DFT results

compound	symmetry	case	method	remark	electronic specific-heat coefficient γ [mJ/(mol K²)]	observed
L12 VNi3	Pm-3m, no. 221	-	PBEsol+DMFT	-	47.00	-
Co2NiAl	P4/mmm, no. 123	-	PBEsol+DMFT	-	54.84	-
CrRu2	C2/m	-	PBEsol+DMFT	-	9.747	-
ZrFe2Ga	Fm-3m	on the lattice of TiFe2Ga	PBEsol+DMFT	doubtful: a control may not isolate what it is meant to, or may not be quite as described	21.624	-
Ti5MoFe6	Immm, no. 71	-	PBEsol+DMFT	-	38.46	-
tetragonal rutile VO2	-	-	PBEsol+DMFT	-	20.916	-
Co2Al3	R-3m, no. 166	(10-11) slab, 9.4 Å thick film	PBEsol+DMFT	-	30.245	-
V5S4	I4/m	-	PBEsol+DMFT	-	18.900	-
T′-La2CuO4	-	under biaxial strain of +2% in the (110) plane	PBEsol+DMFT	doubtful: the run may have ended in a false, metastable or unconverged electronic or spin state	2.401	-
LaFe2Si2N	Cmmm, no. 65	-	PBEsol+DMFT	not the ground state	42.990	-
Ba2TiTaO6	Fm-3m, no. 225	P = 1.5 GPa	PBEsol+DMFT	-	11.07	-
CoBiS	Pmn21, no. 31	under biaxial strain of +1.5% in the (010) plane	PBEsol+DMFT	-	2.910	-
Ti3VC2N2	C2/m, no. 12	(010) slab, 4.5 Å thick film	PBEsol+DMFT	-	9.904	-
YRu2P2	I4/mmm, no. 139	shear strain of +3.38% between the [100] and [001] directions	PBEsol+DMFT	-	4.740	-
Hf3TaRh2	P4/mmm	(110) surface, 4.6 Å film	PBEsol+DMFT	-	14.922	-
Mo2Co3Si4	Imm2, no. 44	(010) slab, 17.3 Å thick film	PBEsol+DMFT	-	8.973	-
Hf5ScMn2Ru4	I4/mmm	-	PBEsol+DMFT	-	40.20	-
Sc3Ti3W2Zn4	I4/mmm, no. 139	-	PBEsol+DMFT	-	36.41	-
LaRuCo2	R3m, no. 160	-	PBEsol+DMFT	-	35.240	-
RhPd4Zn5	P4/mmm, no. 123	[001] axis strained uniaxially by +3%	PBEsol+DMFT	-	9.44	-
Mn3Si	P63/mmc, no. 194	-	PBEsol+DMFT	not the ground state	49.00	Mn3Si (Fm-3m): Sommerfeld coefficient 68.8 mJ/(mol K²) (roughly, at low temperatures, from the heat capacity, on a polycrystal)
L21 TaCo2Al	-	[110] axis strained uniaxially by -2.25%	PBEsol+DMFT	-	20.456	-
Ti2Fe2Ir2SnAl	P-4m2, no. 115	[110] axis strained uniaxially by -3%	PBEsol+DMFT	-	22.288	-
HfMoSi	P-62m, no. 189	-	PBEsol+DMFT	-	9.582	-